rhombohedral Ca2Pd6Pt3Sr [#166] | DFT-r2SCAN | absolute value of the nuclear quadrupole coupling constant of calcium: 0.585 MHz | position of the highest-frequency peak in the calcium NQR spectrum: 0.125 MHz | EFG Vzz (Pd): -6.43 ×10²¹ V/m² | absolute value of the nuclear quadrupole coupling constant of palladium: 103 MHz | position of the highest-frequency peak in the palladium NQR spectrum: 30.3 MHz
orthorhombic Au2O3 [#43], electron transport | HSE06 + SOC | maximum PF/τ at 300 K: 12 ×10¹⁰ W/(m K² s) | maximum PF/τ at 600 K: 30 ×10¹⁰ W/(m K² s) | maximum PF/τ at 900 K: 42 ×10¹⁰ W/(m K² s)
11 Å tobermorite (Ca5Si6O17·5H2O) [#8] | r²SCAN+rVV10 | formation enthalpy: -2.50 eV per atom; vs lab value: Ca5Si6O17(H2O)5 (phase not stated): formation enthalpy -10392 kJ/mol (298 K)
BaP8 [P-1], (010) surface, ending in P over BaP2 | DFT-r2SCAN | work function φ: 4.30 eV
monoclinic SbSeSn2Te2 [#6] | LAK | average DOS within approximately ±0.4 eV of the Fermi level: 0.202 states/eV per atom
tetragonal ordered Rb0.5Na0.5AlC2N4 [#91] | DFT-r2SCAN | calculated density: 2.19 g/cm³ | decomposition energy ΔEd (compound minus competing phases): 20 meV atom⁻¹ | cohesive energy: 5.45 eV per atom
Cs2RbI3 [Immm], (100) surface, 5.3 Å film | DFT-HSE06 | surface ionisation energy: 6.03 eV
tetragonal CSc5Se4 [#87] | DFT-r2SCAN (remark: metallic, and in good metals electrons carry most of the heat) | Pugh's ratio B/G: 1.46 | compressional wave velocity: 5.60 km/s | sound velocity vT (shear mode): 3.35 km/s | mean sound velocity vm: 3.71 km/s | Debye temperature TD: 414 K | minimum lattice thermal conductivity κ_min: 0.96 W/mK
matlockite-type SrClF [P4/nmm], Cl on F's site | r²SCAN with HSE06 band edges (remark: further charges may be stable) | ε(+/0) − Ev: 1.39 eV | Ec − ε(+/0): 5.98 eV
cubic O2Sn [#227] | rSCAN | mean atomic volume: 14.9 A^3/atom; vs lab value: O2Sn (P42/mnm): volume 11.92 Å³/atom (diffraction)
monoclinic K2MgNp2Se6 [#12] | DFT-HSE06 | calculated energy band gap: 2.55 eV
orthorhombic AsHfNb [#62] | DFT-r2SCAN | mean atomic volume: 17.9 A^3/atom
tetragonal Cu2Rb2S4Ti [#132], structure from r2SCAN relaxation | HSE06 with spin-orbit coupling | calculated direct gap Eg^dir: 3.00 eV
monoclinic ordered GeS0.5Se0.25Te0.25 [#8], under 1 GPa | DFT-r2SCAN (remark: doubtful: the k-points may have missed a band edge, or a crossing of bands) | calculated energy band gap: 0.53 eV
rhombohedral BZr2 [#160] | DFT-r2SCAN | absorption cross section per unit volume of a small sphere in water from 400 to 700 nm: 16 μm²/μm³ | absorption cross section per unit volume of a small sphere in water from 700 to 1350 nm: 4.7 μm²/μm³
C6H15NO8 [P21] | r²SCAN+rVV10 | calculated direct gap Eg^dir: 5.11 eV
cubic ordered Mg0.25Cd0.75Se [#215], native Se interstitial (Se_{i}), optimal growth conditions for forming the defect | r²SCAN+rVV10 with HSE06 band edges | defect formation energy at the valence band maximum (q = -2): 6.55 eV
MnO7Si2Sr2 melilite, neutral vacancy on the Mn sublattice (V_{Mn}), 48-atom simulation cell | r²SCAN+rVV10 | net spin magnetisation per cell: 13 μ_B | highest spin magnetic moment among all atomic sites: 4.169 μ_B
tetragonal N5NpY4 [#87] | DFT-r2SCAN | magnetic moment: 0.00 μB per atom
wurtzite AlN, Al-site As (As_{Al}) | r²SCAN with HSE06 band edges | PL band width W(300 K) for hole capture by the 0 state: 0.70 eV
monoclinic BaGa2O8Si2 [#15], Ga-site Mg (Mg_{Ga}), 8f lattice site located at 0.13, 0.43, 0.89 | DFT-HSE06 (remark: further charges may be stable) | ε(0/−) − Ev: 1.07 eV | Ec − ε(0/−): 4.93 eV
SrCu4Ag [Cmmm] | DFT-r2SCAN | elastic constant C11: 133 GPa | elastic constant C12: 57.0 GPa | elastic constant C13: 80.5 GPa | elastic constant C22: 128 GPa | elastic constant C23: 50.7 GPa | elastic constant C33: 155 GPa
tetragonal O4ScV2 [#141] | DFT-r2SCAN | average spin moment ms per V site including the moments it induces: 2.36 μ_B
Ga(IO3)3 [P63], (11-20) surface, ending in half a plane of Ga over O, from the bulk band edges | DFT-r2SCAN | surface electron affinity χ: 4.15 eV
cubic Cu3Ni4O12Y [#204] | DFT-HSE06 | calculated spin-resolved band gap (one channel): 2.83 eV
P-4m2 Si3Ge(112) [diamond structure (110)] on I-42d ZnSnP2(110), fit 3 | r²SCAN+rVV10 | W_sep: 2.47 J/m² | shortest cross-interface distance d_min: 2.27 Å | interface dipole: 0.11 eV
Fd-3m LiGa(110) deposited on I41/amd HfSiO4(100) | r²SCAN+rVV10 (remark: this method failed a lab check: work of separation) | W_sep: 1.05 J/m²
orthorhombic C3SiTi4 [#25] | DFT-HSE06 | lowest zone-center optical phonon frequency (negative if imaginary): 129.1 cm^-1
double perovskite IrNaO6Sm2 | DFT-r2SCAN | sodium phonon band centre: 270 cm^-1 | samarium phonon band centre: 125 cm^-1 | iridium phonon band centre: 196 cm^-1 | oxygen phonon band centre: 417 cm^-1
orthorhombic Ag2InSnSr [#44] | DFT-r2SCAN | bulk modulus K: 54 GPa
trigonal ordered Ba0.25Sr0.75MnO3 [#164] | r²SCAN+U | mean atomic volume: 11.9 A^3/atom
rhombohedral Co2NiSc4Zn [#166] | HSE03 | calculated energy band gap: 0.00 eV